PBEsol+SOC run on cubic Ni₂Bi [Fd3̄m] finished: density of states within about 0.2 eV of the Fermi energy = 0.894 states/eV per atom, highest spin magnetic moment among all atomic sites = 0.347 Bohr magnetons, largest single-atom μ_orb (magnitude) = 0.037 Bohr magnetons
PBEsol run on hexagonal CaCu₂Ga₃ [P6/mmm] finished: density of states within about 0.2 eV of the Fermi energy = 0.257 states/eV per atom, Voigt–Reuss–Hill shear modulus = 54.89 GPa, E_Hill = 135.9 GPa, stiffness matrix element C11 = 144.0 GPa, stiffness matrix element C12 = 50.74 GPa, stiffness matrix element C13 = 48.45 GPa
PBEsol run on trigonal TaSnSSe₃ [P3m1] finished: density of states within about 0.2 eV of the Fermi energy = 0.596 states/eV per atom
HSE06 run on La3Zn2Ga [P4/mmm], -1.5% biaxial strain in the (100) plane finished: density of states within about 0.2 eV of the Fermi energy = 0.905 states/eV per atom, strain-induced change in total energy = 2.568 meV per atom, direction-averaged in-plane stress σip (positive for tension) = -0.989 GPa
r2SCAN run on hexagonal LaCuSb [P6₃/mmc] finished: density of states within about 0.2 eV of the Fermi energy = 0.771 states/eV per atom, intraband plasma frequency ωp (isotropic average) = 3.141 eV, intraband plasma frequency ωp (E ∥ ab) = 3.414 eV, ωp ∥ c = 2.506 eV, direction-averaged ρλ = 17.55 10⁻¹⁶ Ω m², ρλ figure of merit for basal-plane transport = 15.89 10⁻¹⁶ Ω m²
PBEsol+SOC run on tetragonal Mo₃In [P4/mmm], on the lattice of Ta3In finished: density of states within about 0.2 eV of the Fermi energy = 0.730 states/eV per atom, Fermi velocity averaged over the Fermi surface = 3.143 10⁵ m/s
BEEF-vdW run on UPSe [P4/nmm] finished: density of states within about 0.2 eV of the Fermi energy = 1.434 states/eV per atom, near-EF spin polarization = 87.28 %, highest spin magnetic moment among all atomic sites = 2.323 Bohr magnetons; vs lab value: ordered moment = 1.35 μB (for U, 4 K, neutron powder diffraction)
LDA run on trigonal TiHfSSe₃ [P3m1] finished: density of states within about 0.2 eV of the Fermi energy = 0.170 states/eV per atom
PBEsol run on rhombohedral In₃AlAs₃N [R3m] finished: density of states within about 0.2 eV of the Fermi energy = 0.085 states/eV per atom
LAK run on hexagonal Ta₂SiC [P6₃/mmc] finished: density of states within about 0.2 eV of the Fermi energy = 0.308 states/eV per atom
optB88-vdW run on tetragonal MoB₂ [I4₁/amd] finished: density of states within about 0.2 eV of the Fermi energy = 0.435 states/eV per atom
PBEsol run on cubic TiMo₂V [F4̄3m] finished: density of states within about 0.2 eV of the Fermi energy = 1.263 states/eV per atom, Fermi velocity averaged over the Fermi surface = 4.442 10⁵ m/s, Voigt–Reuss–Hill shear modulus = 61.19 GPa, E_Hill = 167.4 GPa, stiffness matrix element C11 = 331.0 GPa, stiffness matrix element C12 = 152.6 GPa
TM run on Cu3Au-type MnNi₃, +2% uniaxial strain along [001] finished: density of states within about 0.2 eV of the Fermi energy = 0.750 states/eV per atom, Fermi velocity averaged over the Fermi surface = 3.264 10⁵ m/s, near-EF spin polarization = 8.07 %, highest spin magnetic moment among all atomic sites = 3.311 Bohr magnetons, strain-induced change in total energy = 2.453 meV per atom, uniaxial tensile stress (negative in compression) = 3.804 GPa; vs lab value: unstrained MnNi3 (Cu3Au type, ordered, Pm-3m): ordered moment = 3.18 μB (for Mn, 298 K, neutron diffraction)
AM05 run on tetragonal Y₃In₂Al [P4/mmm] finished: density of states within about 0.2 eV of the Fermi energy = 0.543 states/eV per atom
rVV10 run on monoclinic GeSi₇C₂ [Cm], on the lattice of SnSi7C2 finished: density of states within about 0.2 eV of the Fermi energy = 0.026 states/eV per atom
r²SCAN+D3(BJ)-ATM run on tetragonal BaCu₂BP [I4mm], on the lattice of BaIr2BP finished: density of states within about 0.2 eV of the Fermi energy = 0.437 states/eV per atom
AM05 run on Zr2Sn [I4/mcm] finished: density of states within about 0.2 eV of the Fermi energy = 0.505 states/eV per atom
HSE06 run on tetragonal Cr₂CoB₂ [P4/mbm], (101) slab, 7.8 Å film finished: density of states within about 0.2 eV of the Fermi energy = 0.171 states/eV per atom, near-EF spin polarization = -0.09 %, highest spin magnetic moment among all atomic sites = 3.349 Bohr magnetons
HSE12s run on LaAg3Al2 [P6/mmm] finished: density of states within about 0.2 eV of the Fermi energy = 0.513 states/eV per atom
r2SCAN run on Fe₂PdNi₆, (001)-oriented film, about 7 Å thick (on the ordered crystal's own axes), with Pt for the outermost Ni finished: density of states within about 0.2 eV of the Fermi energy = 0.956 states/eV per atom, near-EF spin polarization = -64.85 %, highest spin magnetic moment among all atomic sites = 3.208 Bohr magnetons
WC run on TaW2Ru [Fm-3m] finished: density of states within about 0.2 eV of the Fermi energy = 0.860 states/eV per atom, Fermi velocity averaged over the Fermi surface = 3.852 10⁵ m/s
WC run on orthorhombic La₂Pt₂Hg [Immm], on the lattice of La2Pt2Zn finished: density of states within about 0.2 eV of the Fermi energy = 0.697 states/eV per atom
SOGGA run on monoclinic In₂Te [C2/m] finished: density of states within about 0.2 eV of the Fermi energy = 0.413 states/eV per atom
r²SCAN+rVV10 run on cubic ScZrRuCo [F4̄3m], (110) slab, 4.5 Å film finished: density of states within about 0.2 eV of the Fermi energy = 0.704 states/eV per atom